Simulation summary

formula; space group; system; measured; functional; remark; result
Ge4ScBi3Te10; Pm; ε_biax = +1.5% in the (001) plane; -; r²SCAN+rVV10; doubtful; calculated VBM–CBM gap 0.49 eV
ordered ScIn0.5Ga0.5O3; P-6m2; -; -; PBE; -; lowest Γ-point phonon frequency excluding acoustic modes (imaginary reported as negative) -119.6 cm⁻¹
HfNbC2; P4/mmm; -; -; PBE; -; "density of states N(E) averaged over approximately E_F ± 0.2 eV 0.308 states/eV per atom; average Fermi velocity 6.900 10⁵ m/s"
ThGaAl; P-6m2; -; -; r²SCAN+rVV10; -; "mass per unit volume 8.09 g/cc; decomposition energy (negative if stable) -15 meV atom⁻¹; cohesive energy E_c 5.02 eV atom⁻¹; DOS at E_F 0.17 per eV per atom"
InGaO3 II; -; -; -; r2SCAN; -; "mass per unit volume 6.71 g/cc; decomposition energy (negative if stable) -2 meV atom⁻¹; cohesive energy E_c 4.72 eV atom⁻¹"
Mg3NF3; Pm-3m; ε_biax = -1.2% in the (111) plane; -; GW (G₀W₀@PBE); -; calculated minimum vertical band gap 6.618 eV
EuF3 (europium trifluoride); P6_3/mmc; -; -; r2SCAN; the magnetic order is undecided; "largest atomic magnetic moment 5.92 Bohr magnetons; net magnetization 1.42 T; FM stabilisation energy against the most favourable competing order 0.0 meV per magnetic atom"
Sn2PtSSe5; Cm; sheet, N = 2 layers; -; PBE+D3(BJ); -; cleavage energy 0.38 J m⁻²
face-centered cubic copper (110); -; 5.0 Å thick film; Cu (Fm-3m): mean surface energy 1.7 J/m² (solid-vapor); PBEsol; doubtful: it includes the strain energy of another functional's geometry; surface energy γ 1.90 J m⁻²
SiGe; Pmma; -; -; r2SCAN; -; E_form 0.01 eV atom⁻¹
LiAsSe2; Cc; (010) surface, 5.4 Å film; -; PET-OMAD-S (machine-learned potential); -; surface energy γ 0.15 J m⁻²
Ti2NbSb; P4_2/mmc; -; -; r²SCAN, for the best-conducting or the mean polarisation; -; lowest plasmon excitation energy (polarization-averaged or polarized along the best-conducting direction) 19.30 eV
HfZrNbN3; I4mm; -; -; PET-MAD-S 1.6 (machine-learned potential); -; "Voigt–Reuss–Hill shear modulus 115.3 GPa; isotropic Young's modulus in the Voigt–Reuss–Hill (VRH) scheme 295.3 GPa; elastic modulus C11 405.6 GPa; elastic modulus C12 208.1 GPa; elastic modulus C13 90.67 GPa; elastic modulus C33 439.1 GPa"
Na4Al3Ti3O12Cl; P-43n; -; -; r2SCAN; -; net spin moment 0.00 Bohr magnetons per atom
ZrAu2; I4/mmm; -; -; PBEsol; -; E_form -0.64 eV atom⁻¹
Al6AsP5; Cm; -; -; PBEsol; -; "mean nearest-neighbour (NN) distance of phosphorus for a coordination number of 4 2.373 Å; mean nearest-neighbour (NN) distance of arsenic for a coordination number of 4 2.440 Å"
NaMgPO4; Pnma; -; -; r²SCAN+rVV10; -; net spin moment 0.00 Bohr magnetons per atom
L12 HfRh3; -; -; volume 14.96 Å³/atom (diffraction); MACE-MPA-0 (machine-learned potential); -; mean atomic volume 15.5 Å^3/atom
KCuMn3S4; Ima2; -; -; PBE; -; "mass per unit volume 3.11 g/cc; decomposition energy (negative if stable) -10 meV atom⁻¹; cohesive energy E_c 3.89 eV atom⁻¹"
CaPb2UO6; P21/c; -; -; r²SCAN+rVV10; -; net spin moment 0.00 Bohr magnetons per atom
ZrAgZnC2; I-4m2; at 6 GPa; -; LDA; -; mean atomic volume 17.2 Å^3/atom
Ba3In2MoO9; P-3m1; -; -; r2SCAN; -; total (electronic + ionic) dielectric constant 37.4
Ta2RhAl5; P4/mmm; -; -; PBEsol; -; E_form -0.26 eV atom⁻¹
PtO2 (platinum(IV) oxide); Pnnm; temperature: 300, grain: 20; -; Boltzmann equation in r²SCAN; -; "BTE-calculated mean phonon thermal conductivity κ_ph at room temperature using the r²SCAN functional 114.08 W/m-K; κ_lat along the lowest-conductivity axis (T = 300 K, BTE, r²SCAN) 23.12 W/m-K; lattice thermal conductivity anisotropy ratio κ_max/κ_min at room temperature (BTE, r2SCAN) 11.35; r2SCAN BTE mode-averaged phonon linewidth normalized by frequency at room temperature 0.2 %; r2SCAN BTE coherent share of κ_lat at room temperature 0.0 %; r2SCAN lattice thermal conductivity at room temperature for a grain size of 20 nm 12.4 W/m-K"